Calculated properties

HSE06 predicts that C<sub>17</sub>H<sub>16</sub>O<sub>3</sub>S [P-1, #2] has a computed least direct gap of 3.86 eV and a computed band gap with spin-orbit coupling of 3.86 eV. HSE06 gives marinite lithium manganese sulfate a sizes of the largest moments within atomic spheres (Mn) of 4.27 μB. Measurements on it find an ordered moment of 4.59 μB (for Mn, 1.85 K, neutron powder diffraction). r2SCAN gives Ti<sub>2</sub>Pt<sub>2</sub>Cu [P4/mbm, #127] an absorption of a small sphere in water (400 to 700 nm) of 14 μm²/μm³ and an absorption of a small sphere in water (700 to 1350 nm) of 4.8 μm²/μm³. r2SCAN predicts that Y<sub>2</sub>RuSn<sub>2</sub> [Ibam, #72] has a field gradient Vzz (Sn) of -15.4 ×10²¹ V/m² and a field gradient's asymmetry (Sn) of 0.36. HSE06 predicts that NaMgPuCl<sub>6</sub> [P-31c, #163] has a computed band gap of 3.63 eV. r2SCAN gives Li4Y5Tl4 [I4/m] a plasma frequency of 2.68 eV, a rms Fermi velocity of 4.56 ×10⁵ m/s, a resistivity times mean free path of 34.3 ×10⁻¹⁶ Ω m², a lowest plasma frequency of 1.01 eV, a highest plasma frequency of 4.41 eV and a resistivity times mean free path along best axis of 13.2 ×10⁻¹⁶ Ω m². r2SCAN gives Y<sub>6</sub>Rh<sub>5</sub>Cu(041) surface [Cmmm, #65] a surface energy of 1.41 J/m². r2SCAN gives La<sub>2</sub>AgSi<sub>2</sub>(010) surface [C2/m, #12] (6.6 Å thick layer) (remark: doubtful: it includes the strain energy of another functional's geometry) a surface energy of 1.28 J/m².